Calculated properties

MACE-MPA-0 (machine-learned potential) run on cubic ScNiLiAl in F-43m, no. 216 finished: volume per atom = 14.8 Å³ per atom
r²SCAN run on PdInSn in Fmmm finished: number of 5s electrons per tin atom in filled states = 1.5, mean energy of the filled tin 5s states measured from the Fermi level = -7.05 eV, number of 5p electrons per tin atom in filled states = 2.4, mean energy of the filled tin 5p states measured from the Fermi level = -3.59 eV
r2SCAN+rVV10 run on orthorhombic Y3AuS in Pnma, no. 62 finished: E_form = -1.31 eV atom⁻¹
r²SCAN run on tetragonal Sc2ReSi2 in P4/mbm, no. 127 finished: Sc-3d N(E_F) per eV per Sc atom = 0.46, Re-5d N(E_F) per eV per Re atom = 0.63, Si-3p N(E_F) per eV per Si atom = 0.12
r2SCAN+rVV10 run on tetragonal HgBeTe2 in I-42d, no. 122, neutral beryllium vacancy (VBe), Be-rich finished: formation energy without structural relaxation = 2.17 eV, net magnetic moment change Δμ = 0.0 μB
r²SCAN run on VSbO4 in P21/c finished: stiffness coefficient c11 = 332 GPa, stiffness coefficient c12 = 170 GPa, stiffness coefficient c13 = 152 GPa, stiffness coefficient c22 = 285 GPa, stiffness coefficient c23 = 163 GPa, stiffness coefficient c33 = 395 GPa
r2SCAN+U+rVV10 run on FeF6 in C2/c finished: effective density of states for holes at room temperature = 2.5e+21 cm^-3, E(VB) − E(VB−1) in the spin channel of the valence-band maximum = 0.00 eV, energy distance to the opposite-spin VBM = 0.01 eV
HSE06 + SOC run on triclinic SrSe2O5 in P-1, no. 2, free holes (remark: The holes are so heavy that they may hop rather than move in bands, which the calculation assumes) finished: S (600 K, doping 1e+18 cm⁻³) = 738 μV K⁻¹, S (600 K, doping 1e+19 cm⁻³) = 539 μV K⁻¹, S (600 K, doping 1e+20 cm⁻³) = 342 μV K⁻¹, S (600 K, doping 1e+21 cm⁻³) = 150 μV K⁻¹
r²SCAN run on cubic HfNbRu2 in Fm-3m, no. 225 finished: avg. Bader charge (Hf) = 1.57 e, avg. Bader charge (Nb) = 1.11 e, avg. Bader charge (Ru) = -1.34 e
r²SCAN run on tetragonal TaIrZn2 in I-4m2, no. 119, neutral antisite tantalum on the iridium sublattice (TaIr), 32-atom cell finished: average nearest-neighbor outward relaxation at the defect site = 0.018 angstrom, max. displacement of host atoms = 0.127 angstrom
r2SCAN+D3(BJ) run on monoclinic Hg2SO4 in P2/c, no. 13, -2.4% uniaxial strain along [010] finished: lattice constant a = 6.353 angstrom, unit-cell parameter b = 4.289 angstrom, lattice parameter c = 8.467 angstrom, volumetric mass density = 7.165 g/cm³, mean nearest-neighbour distance = 1.689 angstrom, shortest S–neighbor distance in the first coordination shell = 1.457 angstrom [measured: Hg2SO4 (P2/c): a = 6.28, b = 4.427, c = 8.367 Å (X-ray diffraction, on the paper's own axes)]
r²SCAN run on rhombohedral ordered Si2.5Ge1.5C in R3m, no. 160, at 4 GPa finished: volume per atom = 16.0 Å³ per atom